compound	symmetry	case	method	result	experimental value
WNbAsP₃	Cm	-	rev-vdW-DF2	computed E_gap 0.0 eV	-
ordered Hg₀.₇₅Zn₀.₂₅Cl	C2/m	-	r2SCAN+D4	volume per atom 26 Å³/atom	-
CdLu₂Te₄	Fd3̄m	-	r2SCAN+rVV10	formation energy per atom -1.2 eV per atom	-
GaNaCs₂I₆	I4/m	-	r2SCAN+rVV10	volume per atom 40 Å³/atom	-
ordered FeSe₁.₅S₀.₅	P2₁	-	r2SCAN+rVV10	B_0 136 GPa	-
ZrYGe	I4/mmm	-	r2SCAN	formation energy per atom -0.8 eV per atom	-
CsCl-type MgPd	Pm-3m	+1% biaxial strain in the (001) plane	RPBE	out-of-plane (c-axis) ρλ product 10.49 10⁻¹⁶ Ω m²; average in-plane normal stress (+ tensile, − compressive) -1.443 GPa	-
KAuTe	P63/mmc	-	r2SCAN+rVV10	width of the spectral range with hyperbolic behavior 0.00 eV; C* value in CIELAB colour space 3; lightness L* 56; CIELAB red–green component 1; yellowness (b*) -3; α_sol (flat surface) 74 %	-
KBH₄	R3m	non-spin-polarized	r2SCAN	formation energy per atom -0.4 eV per atom	KBH4 (crystalline, Fm-3m): formation enthalpy -228.8 kJ/mol (powder, 298.15 K)
CrB-type YSi	Cmcm	-	r2SCAN	density 4.47 g/cm^3; DOS at the Fermi level 0.47 per eV per atom	density 4.53 g/cm³ (X-ray)
BePtPd	P4/mmm	element: Pd	r2SCAN, with a core hole	average Pd 3d5/2 binding energy (core-hole method) 335.93 eV; span of 3d5/2 XPS binding energies over all palladium sites 1.43 eV	-
Sr₃N₂Te	P4/mmm	-	r2SCAN	net spin moment 0.0 μB per atom	-